Calculated properties

With r²SCAN, we obtain for TiRu3O8 (Immm, orthorhombic) a Ti-3d N(EF) per eV per Ti atom of 0.060, a Ru-4d N(EF) per eV per Ru atom of 0.58 and an O-2p N(EF) per eV per O atom of 0.084. Calculations on LiBaHoTe3 (Cmcm, orthorhombic) with r²SCAN+rVV10 shifted to the HSE06 gap yield a n∞ of 2.64, a high-frequency dielectric constant ε∞ of 6.98, a 589 nm refractive index of 2.99, a long-wavelength Δn of 0.087, a birefringence at 589 nm of 0.288 and an energy at which direct absorption first reaches 1 per micrometre of 2.17 eV. Calculations on Si in dilute solid solution in cubic CaAuBi with r²SCAN+rVV10 (remark: it replaces Bi) yield an enthalpy of solution at saturation of 0.43 eV and a ΔV on adding the solute of -13.8 Å³ per solute atom. Calculations on the Mössbauer signal from 119Sn nuclei in Y6Sn2SbTe3 (C2/m, monoclinic) with r²SCAN+rVV10 yield a Sn isomer shift δ (vs. CaSnO3 or SnO2) of 1.86 mm/s, a Sn Mössbauer ΔEQ of -0.09 mm/s, a Vzz at the Sn nucleus of 1.12 ×10²¹ V/m² and an electric field gradient asymmetry η at the tin nucleus of 0.16. Calculations on Ba8MgAu4 (C2/m, monoclinic) with r²SCAN yield a ΔE_hull of 49 meV per atom, a cohesion energy of 2.92 eV atom⁻¹, a density of 5.54 g/cm³ and a formation energy per atom including spin-orbit coupling of -0.479 eV atom⁻¹. Calculations on ilmenite NaBiO3 with r²SCAN yield an electron Fröhlich coupling constant of 1.45, a polaron binding energy for electrons of 83 meV, an electron polaron effective mass of 0.51 m_0 and a mean longitudinal optical phonon energy of 57 meV. Calculations on AuPd (Pmmn, orthorhombic) (in the AuCu lattice) with r²SCAN yield an average nearest-neighbor distance of 2.666 angstrom and an avg. NN distance at the Pd site (11 neighbors) of 2.717 angstrom. With HSE06 + SOC, we obtain for holes in ScTiSbO6 (P-31c) a thermopower S with 1e+18 carriers/cm³ at 300 K of 730 uV/K, a thermopower S with 1e+19 carriers/cm³ at 300 K of 531 uV/K, a thermopower S with 1e+20 carriers/cm³ at 300 K of 334 uV/K and a thermopower S with 1e+21 carriers/cm³ at 300 K of 152 uV/K. With HSE, we obtain for Mo3VS8 (Cmcm, orthorhombic) (remark: doubtful: it includes the strain energy of another functional's geometry) a formation energy of -0.93 eV atom⁻¹. Calculations on LaZn (Cmcm, orthorhombic) with r²SCAN yield an absorption cross section per unit volume of a small sphere in water from 400 to 700 nm of 24 μm²/μm³ and an absorption cross section per unit volume of a small sphere in water from 700 to 1350 nm of 4.2 μm²/μm³. Calculations on C2H5NO2 (P31, trigonal) (P = 4 GPa) with HSE06+D3 yield a cell volume per atom of 6.9 Å³ per atom. Measurements on C2H5NO2 (P32) at ambient pressure find a volume of 7.79 Å³/atom (173 K, diffraction). With r²SCAN+rVV10, we obtain for AuSbSe (Cm, monoclinic) (T = 300 K) a median group velocity of heat-carrying phonons along the direction of highest thermal conductivity of 1.4 km s⁻¹ and a median lifetime of phonons carrying heat along the best-conducting direction of 17 ps.